DFT results

Compound  Space group  System  Theory  Result  observed
Sr-Mg-Zn compound SrMg10Zn2  Fmmm  -  r2SCAN  worst-axis resistivity scaling figure of merit ρ_0 × λ 19.3 ×10⁻¹⁶ Ω m²  -
RhTeS2  C2/m  -  r2SCAN  minimum first-shell distance around Rh 2.375 Å; distance from Rh to its farthest first-shell neighbor 2.378 Å  -
Y12Fe6Ge  Im-3  -  r2SCAN  number of electrons in occupied 4d states per Y atom 2.1; normalized first moment of the occupied Y 4d projected density of states about E_F -1.50 eV; number of electrons in occupied 3d states per Fe atom 6.8; normalized first moment of the occupied Fe 3d projected density of states about E_F -2.24 eV; number of electrons in occupied 4s states per Ge atom 1.5; normalized first moment of the occupied Ge 4s projected density of states about E_F -8.28 eV  -
CdZnSeS  P3m1  -  r2SCAN  calculated direct band gap 1.15 eV  Cd0.5Zn0.5S0.5Se0.5 (wurtzite, P63mc): band gap = 2.45 eV (film, 300 K, optical transmission)
Ca-Ru-Sn compound Ca2RuSn3  P63/mmc  -  r2SCAN  shear modulus 43.3 GPa; Young modulus 109 GPa; Poisson's ratio 0.25; density 6.38 g/cm^3; B 73.5 GPa; Ranganathan–Ostoja-Starzewski anisotropy index 0.49  -
lanthanum molybdenum oxide La2MoO6  I-42m  -  EV93  absorption edge at α = 10 μm⁻¹ 4.207 eV; reflectance at 589 nm 14.06 %; n at 589 nm 2.200; imaginary refractive index (589 nm) 0.000; n at 193 nm 2.062; imaginary refractive index (193 nm) 0.821  -
magnesium hafnium oxide MgHf2O5  Cmcm  O(i)  r2SCAN with HSE06 band edges  (-/2-) thermodynamic transition level above the valence band edge 3.67 eV; (-/2-) thermodynamic transition level below the conduction band edge 2.79 eV  -
La3Sn  P63/mmc  -  r2SCAN  density 6.88 g/cm^3; ΔE vs. competing phases 18 meV per atom; atomization energy per atom 4.29 eV atom⁻¹; D(E_F) 1.18 per eV per atom  -
Cu-Au-Zn-Sn compound CuAu4Zn2Sn  R-3m  -  r2SCAN  number of electrons in occupied 5s states per Sn atom 1.8; normalized first moment of the occupied Sn 5s projected density of states about E_F -7.10 eV; number of electrons in occupied 5p states per Sn atom 3.0; normalized first moment of the occupied Sn 5p projected density of states about E_F -3.51 eV  -
C2H8I2N4S2  C2/c  -  r2SCAN+rVV10  atomic volume 13.9 Å^3/atom  volume = 14.51 Å³/atom (diffraction)
barium zinc antimonide Ba2Zn2Sb3  C2/m  -  r2SCAN+rVV10  shear modulus 25.9 GPa; Young modulus 64.3 GPa; Poisson's ratio 0.24; density 5.84 g/cm^3; B 41.3 GPa; Ranganathan–Ostoja-Starzewski anisotropy index 0.33  -
Nd2RhCu  P21/m  -  r2SCAN  ħω_p (r²SCAN) 3.97 eV; r2SCAN resistivity of a square wire of width 8 nm at 300 K 43.8 micro-ohm cm; phonon contribution to the electrical resistivity at 77 K (Ziman formula) 7.79 micro-ohm cm; Drude relaxation time at 300 K (r2SCAN) 8.5 fs; temperature coefficient of resistivity (TCR) due to electron-phonon scattering at 300 K, calculated with r2SCAN 0.343 % per K; ρ_max/ρ_min over crystal directions in r2SCAN 1.64  -